First-principles data

MAB phase Mn2AlB2 (space group Cmmm) by r2SCAN → S$_{vib}$ at 50 K 1.5 J/(mol K), S$_{vib}$ at 100 K 12.5 J/(mol K), S$_{vib}$ at 200 K 47.0 J/(mol K), S$_{vib}$ at 298 K 79.5 J/(mol K), S$_{vib}$ at 600 K 152.5 J/(mol K), S$_{vib}$ at 1000 K 213.0 J/(mol K)
niobium iridium gallium antimonide (Nb$_2$Ir$_2$GaSb) (space group I$\bar{4}$2d, No. 122) by r2SCAN → S$_{vib}$ at 50 K 14.4 J/(mol K), S$_{vib}$ at 100 K 58.2 J/(mol K), S$_{vib}$ at 200 K 136.8 J/(mol K), S$_{vib}$ at 298 K 191.4 J/(mol K), S$_{vib}$ at 600 K 292.8 J/(mol K), S$_{vib}$ at 1000 K 368.4 J/(mol K)
cesium thulium zinc selenide (CsTmZnSe$_3$) (space group Cmcm, No. 63) by r2SCAN+rVV10 → S$_{vib}$ at 50 K 42.6 J/(mol K), S$_{vib}$ at 100 K 106.2 J/(mol K), S$_{vib}$ at 200 K 195.6 J/(mol K), S$_{vib}$ at 298 K 252.0 J/(mol K), S$_{vib}$ at 600 K 354.6 J/(mol K), S$_{vib}$ at 1000 K 430.8 J/(mol K)
rubidium iron oxide (Rb$_4$Fe$_2$O$_5$) (space group C2/c, No. 15) by r2SCAN+U → S$_{vib}$ at 50 K 54 J/(mol K), S$_{vib}$ at 100 K 139 J/(mol K), S$_{vib}$ at 200 K 265 J/(mol K), S$_{vib}$ at 298 K 354 J/(mol K), S$_{vib}$ at 600 K 531 J/(mol K), S$_{vib}$ at 1000 K 668 J/(mol K)
BaMn2Bi2 (space group I4/mmm) by r2SCAN+rVV10 → S$_{vib}$ at 50 K 49.0 J/(mol K), S$_{vib}$ at 100 K 108.5 J/(mol K), S$_{vib}$ at 200 K 185.5 J/(mol K), S$_{vib}$ at 298 K 233.5 J/(mol K), S$_{vib}$ at 600 K 319.5 J/(mol K), S$_{vib}$ at 1000 K 383.0 J/(mol K)
Nb3Ga2 (space group P4/mbm) by r2SCAN → S$_{vib}$ at 50 K 8.0 J/(mol K), S$_{vib}$ at 100 K 39.5 J/(mol K), S$_{vib}$ at 200 K 101.0 J/(mol K), S$_{vib}$ at 298 K 145.0 J/(mol K), S$_{vib}$ at 600 K 228.5 J/(mol K), S$_{vib}$ at 1000 K 291.5 J/(mol K)
AgInCr4S8 (space group F-43m) by r2SCAN → S$_{vib}$ at 50 K 28 J/(mol K), S$_{vib}$ at 100 K 98 J/(mol K), S$_{vib}$ at 200 K 248 J/(mol K), S$_{vib}$ at 298 K 364 J/(mol K), S$_{vib}$ at 600 K 592 J/(mol K), S$_{vib}$ at 1000 K 767 J/(mol K)
potassium magnesium fluoride (K$_2$MgF$_4$) (space group I4/mmm, No. 139) by r2SCAN → S$_{vib}$ at 50 K 11.9 J/(mol K), S$_{vib}$ at 100 K 51.1 J/(mol K), S$_{vib}$ at 200 K 127.4 J/(mol K), S$_{vib}$ at 298 K 185.5 J/(mol K), S$_{vib}$ at 600 K 299.6 J/(mol K), S$_{vib}$ at 1000 K 386.4 J/(mol K)
Cu4CoGe2S7 (space group C2) by r2SCAN → S$_{vib}$ at 50 K 42 J/(mol K), S$_{vib}$ at 100 K 133 J/(mol K), S$_{vib}$ at 200 K 294 J/(mol K), S$_{vib}$ at 298 K 413 J/(mol K), S$_{vib}$ at 600 K 644 J/(mol K), S$_{vib}$ at 1000 K 819 J/(mol K)
Cd$_4$Be$_3$Si$_3$O$_{12}$Se (space group P$\bar{4}$3n, No. 218) by r2SCAN → S$_{vib}$ at 50 K 39 J/(mol K), S$_{vib}$ at 100 K 122 J/(mol K), S$_{vib}$ at 200 K 281 J/(mol K), S$_{vib}$ at 298 K 416 J/(mol K), S$_{vib}$ at 600 K 729 J/(mol K), S$_{vib}$ at 1000 K 998 J/(mol K)
zinc beryllium selenide (ZnBe$_2$Se$_3$) (space group Cc, No. 9) by r2SCAN → S$_{vib}$ at 50 K 13.8 J/(mol K), S$_{vib}$ at 100 K 47.4 J/(mol K), S$_{vib}$ at 200 K 109.8 J/(mol K), S$_{vib}$ at 298 K 157.2 J/(mol K), S$_{vib}$ at 600 K 252.6 J/(mol K), S$_{vib}$ at 1000 K 327.0 J/(mol K)
Ir-Sn compound IrSn$_2$ (space group Fm$\bar{3}$m, No. 225) by r2SCAN → S$_{vib}$ at 50 K 16.2 J/(mol K), S$_{vib}$ at 100 K 47.7 J/(mol K), S$_{vib}$ at 200 K 92.7 J/(mol K), S$_{vib}$ at 298 K 121.2 J/(mol K), S$_{vib}$ at 600 K 172.8 J/(mol K), S$_{vib}$ at 1000 K 210.9 J/(mol K)
B1 SrS by r2SCAN+rVV10 → S$_{vib}$ at 50 K 6.0 J/(mol K), S$_{vib}$ at 100 K 21.8 J/(mol K), S$_{vib}$ at 200 K 48.6 J/(mol K), S$_{vib}$ at 298 K 67.0 J/(mol K), S$_{vib}$ at 600 K 100.8 J/(mol K), S$_{vib}$ at 1000 K 126.0 J/(mol K) [measured: standard entropy = 16.3 cal/(mol K) (298.15 K, low-temperature calorimetry)]
SrMgB$_2$O$_5$ (space group P2$_1$/c, No. 14) by r2SCAN → S$_{vib}$ at 50 K 9.0 J/(mol K), S$_{vib}$ at 100 K 35.1 J/(mol K), S$_{vib}$ at 200 K 92.7 J/(mol K), S$_{vib}$ at 298 K 143.1 J/(mol K), S$_{vib}$ at 600 K 259.2 J/(mol K), S$_{vib}$ at 1000 K 360.9 J/(mol K)
barium strontium rhenium oxide (Ba$_3$SrRe$_2$O$_9$) (space group P6$_3$/m, No. 176) by r2SCAN → S$_{vib}$ at 50 K 46 J/(mol K), S$_{vib}$ at 100 K 135 J/(mol K), S$_{vib}$ at 200 K 286 J/(mol K), S$_{vib}$ at 298 K 402 J/(mol K), S$_{vib}$ at 600 K 638 J/(mol K), S$_{vib}$ at 1000 K 822 J/(mol K)
ordered Hg$_{0.75}$Zn$_{0.25}$S (space group P$\bar{4}$3m, No. 215) by r2SCAN+rVV10 → S$_{vib}$ at 50 K 20.2 J/(mol K), S$_{vib}$ at 100 K 37.6 J/(mol K), S$_{vib}$ at 200 K 63.6 J/(mol K), S$_{vib}$ at 298 K 81.4 J/(mol K), S$_{vib}$ at 600 K 115.0 J/(mol K), S$_{vib}$ at 1000 K 140.2 J/(mol K)
Rb2SnAs2 (space group Ibam) by r2SCAN+rVV10 → S$_{vib}$ at 50 K 51.5 J/(mol K), S$_{vib}$ at 100 K 111.0 J/(mol K), S$_{vib}$ at 200 K 187.5 J/(mol K), S$_{vib}$ at 298 K 235.5 J/(mol K), S$_{vib}$ at 600 K 321.0 J/(mol K), S$_{vib}$ at 1000 K 384.5 J/(mol K)
Rb2PdTe2 (space group Immm) by r2SCAN+rVV10 → S$_{vib}$ at 50 K 51.0 J/(mol K), S$_{vib}$ at 100 K 114.0 J/(mol K), S$_{vib}$ at 200 K 192.5 J/(mol K), S$_{vib}$ at 298 K 240.5 J/(mol K), S$_{vib}$ at 600 K 326.5 J/(mol K), S$_{vib}$ at 1000 K 390.0 J/(mol K)
cesium iodide (CsI) (space group Fm$\bar{3}$m, No. 225) by r2SCAN+rVV10 → S$_{vib}$ at 50 K 39.2 J/(mol K), S$_{vib}$ at 100 K 70.2 J/(mol K), S$_{vib}$ at 200 K 104.0 J/(mol K), S$_{vib}$ at 298 K 123.6 J/(mol K), S$_{vib}$ at 600 K 158.4 J/(mol K), S$_{vib}$ at 1000 K 184.0 J/(mol K) [measured: CsI (Pm-3m): standard entropy = 123.1 J/(mol K) (298.15 K, evaluated compilation)]
NiMnSc2O6 (space group P21/c) by r2SCAN+U → S$_{vib}$ at 50 K 5 J/(mol K), S$_{vib}$ at 100 K 29 J/(mol K), S$_{vib}$ at 200 K 98 J/(mol K), S$_{vib}$ at 298 K 163 J/(mol K), S$_{vib}$ at 600 K 311 J/(mol K), S$_{vib}$ at 1000 K 432 J/(mol K)
vanadium cobalt arsenide (V$_4$Co$_5$As$_5$) (space group I$\bar{4}$, No. 82) by r2SCAN → S$_{vib}$ at 50 K 14 J/(mol K), S$_{vib}$ at 100 K 74 J/(mol K), S$_{vib}$ at 200 K 224 J/(mol K), S$_{vib}$ at 298 K 340 J/(mol K), S$_{vib}$ at 600 K 570 J/(mol K), S$_{vib}$ at 1000 K 745 J/(mol K)
C$_2$H$_6$AlBr$_3$Te (space group Pbcm, No. 57) by r2SCAN+rVV10 → S$_{vib}$ at 50 K 65 J/(mol K), S$_{vib}$ at 100 K 136 J/(mol K), S$_{vib}$ at 200 K 235 J/(mol K), S$_{vib}$ at 298 K 306 J/(mol K), S$_{vib}$ at 600 K 451 J/(mol K), S$_{vib}$ at 1000 K 578 J/(mol K)
ordered In$_{0.5}$Al$_{0.5}$Sb (space group I$\bar{4}$2d, No. 122) by r2SCAN+rVV10 → S$_{vib}$ at 50 K 12.8 J/(mol K), S$_{vib}$ at 100 K 30.8 J/(mol K), S$_{vib}$ at 200 K 57.6 J/(mol K), S$_{vib}$ at 298 K 75.8 J/(mol K), S$_{vib}$ at 600 K 109.4 J/(mol K), S$_{vib}$ at 1000 K 134.6 J/(mol K)
cesium strontium protactinium sulfide (Cs$_3$Sr$_2$PaS$_6$) (space group C2/m, No. 12) by r2SCAN+rVV10 → S$_{vib}$ at 50 K 76 J/(mol K), S$_{vib}$ at 100 K 186 J/(mol K), S$_{vib}$ at 200 K 354 J/(mol K), S$_{vib}$ at 298 K 464 J/(mol K), S$_{vib}$ at 600 K 667 J/(mol K), S$_{vib}$ at 1000 K 820 J/(mol K)
η-Ti$_4$Ni$_2$O by r2SCAN → S$_{vib}$ at 50 K 7.0 J/(mol K), S$_{vib}$ at 100 K 39.2 J/(mol K), S$_{vib}$ at 200 K 112.7 J/(mol K), S$_{vib}$ at 298 K 170.8 J/(mol K), S$_{vib}$ at 600 K 284.2 J/(mol K), S$_{vib}$ at 1000 K 371.7 J/(mol K)
manganese gallium vanadium selenide (Mn$_3$GaVSe$_8$) (space group R3m, No. 160) by r2SCAN → S$_{vib}$ at 50 K 61 J/(mol K), S$_{vib}$ at 100 K 177 J/(mol K), S$_{vib}$ at 200 K 358 J/(mol K), S$_{vib}$ at 298 K 477 J/(mol K), S$_{vib}$ at 600 K 698 J/(mol K), S$_{vib}$ at 1000 K 862 J/(mol K)
Pb$_3$SbBr$_3$ (space group P2$_1$/m, No. 11) by r2SCAN+rVV10 → S$_{vib}$ at 50 K 95.2 J/(mol K), S$_{vib}$ at 100 K 192.5 J/(mol K), S$_{vib}$ at 200 K 306.6 J/(mol K), S$_{vib}$ at 298 K 374.5 J/(mol K), S$_{vib}$ at 600 K 495.6 J/(mol K), S$_{vib}$ at 1000 K 585.2 J/(mol K)
Tm$_2$O$_2$S (space group P$\bar{3}$m1, No. 164) by r2SCAN → S$_{vib}$ at 50 K 9.0 J/(mol K), S$_{vib}$ at 100 K 33.0 J/(mol K), S$_{vib}$ at 200 K 81.0 J/(mol K), S$_{vib}$ at 298 K 119.5 J/(mol K), S$_{vib}$ at 600 K 198.5 J/(mol K), S$_{vib}$ at 1000 K 260.5 J/(mol K)
zinc platinum fluoride (ZnPtF$_6$) (space group P$\bar{3}$1c, No. 163) by r2SCAN → S$_{vib}$ at 50 K 15.2 J/(mol K), S$_{vib}$ at 100 K 52.8 J/(mol K), S$_{vib}$ at 200 K 127.2 J/(mol K), S$_{vib}$ at 298 K 187.2 J/(mol K), S$_{vib}$ at 600 K 312.0 J/(mol K), S$_{vib}$ at 1000 K 410.4 J/(mol K)
thallium copper selenide (TlCuSe) (space group P4/nmm, No. 129) by r2SCAN+rVV10 → S$_{vib}$ at 50 K 43.8 J/(mol K), S$_{vib}$ at 100 K 83.1 J/(mol K), S$_{vib}$ at 200 K 130.8 J/(mol K), S$_{vib}$ at 298 K 159.9 J/(mol K), S$_{vib}$ at 600 K 211.5 J/(mol K), S$_{vib}$ at 1000 K 249.6 J/(mol K) [measured: standard entropy = 149.9 J/(mol K) (298 K, EMF)]
potassium platinum sulfide (K$_2$PtS$_2$) (space group Immm, No. 71) by r2SCAN → S$_{vib}$ at 50 K 22.0 J/(mol K), S$_{vib}$ at 100 K 64.0 J/(mol K), S$_{vib}$ at 200 K 130.0 J/(mol K), S$_{vib}$ at 298 K 175.0 J/(mol K), S$_{vib}$ at 600 K 259.0 J/(mol K), S$_{vib}$ at 1000 K 322.0 J/(mol K)
Cu$_3$O$_2$F$_2$ (space group P2$_1$/c, No. 14) by r2SCAN → S$_{vib}$ at 50 K 11.9 J/(mol K), S$_{vib}$ at 100 K 44.1 J/(mol K), S$_{vib}$ at 200 K 109.9 J/(mol K), S$_{vib}$ at 298 K 163.1 J/(mol K), S$_{vib}$ at 600 K 272.3 J/(mol K), S$_{vib}$ at 1000 K 358.4 J/(mol K)